Simulation summary

CdBi<sub>3</sub>N (Pm-3m) was studied in HSE06, where its lowest optical phonon at the zone centre (negative if imaginary) equals -200.0 cm⁻¹. Within rev-vdW-DF2, rhombohedral indium monoselenide (at 6 gigapascals) is found to have a lowest optical phonon at the zone centre (negative if imaginary) of 41.69 cm⁻¹, a mean lattice thermal conductivity at 300 K of 6.323 W/(m K), a lattice thermal conductivity across the c axis at 300 K of 6.864 W/(m K), a lattice thermal conductivity along the c axis at 300 K of 5.241 W/(m K) and a mean lattice thermal conductivity at 300 K with a single isotope of each element of 6.410 W/(m K). In the lab, InSe (R3m) at ambient pressure shows a thermal conductivity of 8.5 W/(m K) (in the basal plane, 295 K, beam-offset time-domain thermoreflectance) and a thermal conductivity of 0.76 W/(m K) (along c, 295 K, time-domain thermoreflectance). In the lab, InSe (γ, R3m) at ambient pressure shows a thermal conductivity of 10.42 W/(m K) (in the basal plane). Within PBEsol, LiYRhBi (F-43m) is found to have a lowest optical phonon at the zone centre (negative if imaginary) of 121.3 cm⁻¹. Within HSE06, CdIr2Sn2 (P-3m1) (+1% biaxial strain in the (0001) plane) is found to have a lowest optical phonon at the zone centre (negative if imaginary) of 72.66 cm⁻¹. Within PET-OMat-S (machine-learned potential), Cu<sub>2</sub>CdSnS<sub>2</sub>Te<sub>2</sub> (Fmm2) is found to have a lowest optical phonon at the zone centre (negative if imaginary) of 45.25 cm⁻¹. Within vdW-DF-cx, indium disilicate (C2/m) (+2% uniaxial deformation along [001]) is found to have a lowest optical phonon at the zone centre (negative if imaginary) of 100.2 cm⁻¹. Co2ZnGe (P4/mmm) was studied in PBEsol, where its lowest optical phonon at the zone centre (negative if imaginary) equals 158.6 cm⁻¹. Within AM05, indium(III) nitride (remark: doubtful: the result may have an error that comes from the set-up or the analysis) is found to have a lowest optical phonon at the zone centre (negative if imaginary) of 84.45 cm⁻¹.